Task: estimate the r²SCAN+rVV10 result for CoMo3Te4 [P-1, no. 2].
Answer: max. atomic moment 1.95 μ_B, magnetisation μ0M 0.00 T and energetic preference for ferromagnetism over the lowest-lying alternative ordering -38 meV per magnetic atom

Task: estimate the r²SCAN+U result for Sc7V9O24 [P1] (remark: the magnetic order is undecided).
Answer: max. atomic moment 1.57 μ_B, magnetisation μ0M 0.47 T and energetic preference for ferromagnetism over the lowest-lying alternative ordering 0.0 meV per magnetic atom

Q: What does r2SCAN give for CuSc3O6 [P-1]?
A: The max. atomic moment is 0.08 μ_B, the magnetisation μ0M is 0.00 T and the energetic preference for ferromagnetism over the lowest-lying alternative ordering is 2 meV per magnetic atom.

Q: What does r2SCAN give for LaVAs2 [P4/nmm, no. 129]?
A: The max. atomic moment is 1.58 μ_B, the magnetisation μ0M is 0.00 T, the absolute spin polarisation at the Fermi level is 0.00 % and the energetic preference for ferromagnetism over the lowest-lying alternative ordering is -112.4 meV per magnetic atom.

Task: estimate the r²SCAN+rVV10 result for NaSn6Ge24MoTe32 [Cm] (remark: the magnetic order is undecided).
Answer: max. atomic moment 2.20 μ_B, magnetisation μ0M 0.02 T and energetic preference for ferromagnetism over the lowest-lying alternative ordering 0.0 meV per magnetic atom

Task: estimate the r2SCAN result for SrCoPd [P2_1/m, no. 11] (remark: the magnetic order is undecided).
Answer: max. atomic moment 2.10 μ_B, magnetisation μ0M 0.35 T, absolute spin polarisation at the Fermi level 46 % and energetic preference for ferromagnetism over the lowest-lying alternative ordering 0.0 meV per magnetic atom

Q: What does PBEsol give for LiV2Mo4N8 [Cmcm, no. 63]?
A: The max. atomic moment is 0.71 μ_B, the magnetisation μ0M is 0.00 T, the absolute spin polarisation at the Fermi level is 0.00 % and the energetic preference for ferromagnetism over the lowest-lying alternative ordering is -16 meV per magnetic atom.

Q: What does r²SCAN+U give for FeScW2O8 [P-1, no. 2]?
A: The max. atomic moment is 3.39 μ_B, the magnetisation μ0M is 0.00 T and the energetic preference for ferromagnetism over the lowest-lying alternative ordering is -10.2 meV per magnetic atom.

Q: What does r²SCAN+U give for Lu2NiO4 [Cccm, no. 66]?
A: The max. atomic moment is 1.70 μ_B, the magnetisation μ0M is 0.00 T and the energetic preference for ferromagnetism over the lowest-lying alternative ordering is -54 meV per magnetic atom.

Task: estimate the r2SCAN result for NaMn2Ge2 [I4/mmm, no. 139].
Answer: max. atomic moment 3.76 μ_B, magnetisation μ0M 0.00 T, absolute spin polarisation at the Fermi level 0.00 % and energetic preference for ferromagnetism over the lowest-lying alternative ordering -166 meV per magnetic atom

Task: estimate the r2SCAN result for L12 MnNi3 [Pm-3m, no. 221].
Answer: max. atomic moment 3.54 μ_B, magnetisation μ0M 1.45 T and absolute spin polarisation at the Fermi level 30 %
When it is measured, the ordered moment is 3.5 μB (for Mn, roughly) and the saturation magnetisation is 1.11 T (Cu3Au type, ordered, annealed near 400 C, low temperature, approximate).

Q: What does r²SCAN+U give for MnAlZrO5 [P4mm, no. 99] (remark: the magnetic order is undecided)?
A: The max. atomic moment is 3.96 μ_B, the magnetisation μ0M is 0.45 T, the absolute spin polarisation at the Fermi level is 100 % and the energetic preference for ferromagnetism over the lowest-lying alternative ordering is 0.0 meV per magnetic atom.

Q: What does r2SCAN give for Sc2Mg2C [P-3m1, no. 164] (remark: the magnetic order is undecided)?
A: The max. atomic moment is 0.12 μ_B, the magnetisation μ0M is 0.10 T and the absolute spin polarisation at the Fermi level is 12 %.

Q: What does r²SCAN+U give for MnFeSbO6 [P21/c]?
A: The max. atomic moment is 3.96 μ_B, the magnetisation μ0M is 0.00 T and the energetic preference for ferromagnetism over the lowest-lying alternative ordering is -27 meV per magnetic atom.

Q: What does r²SCAN+U give for Ni2CrVO6 [R3]?
A: The max. atomic moment is 2.30 μ_B, the magnetisation μ0M is 0.12 T and the energetic preference for ferromagnetism over the lowest-lying alternative ordering is -55 meV per magnetic atom.

Q: What does r²SCAN+U give for PrCrF6 [Fm-3m, no. 225] (remark: 4f moments left out)?
A: The max. atomic moment is 2.41 μ_B, the magnetisation μ0M is 0.00 T and the energetic preference for ferromagnetism over the lowest-lying alternative ordering is -1 meV per magnetic atom.